| compound | symmetry | functional | bulk modulus [GPa] | expt. |
|---|---|---|---|---|
| triclinic CuWO4 | P-1 | r2SCAN | 117 | bulk modulus = 139 GPa (triclinic cuproscheelite, high-pressure powder x-ray diffraction) |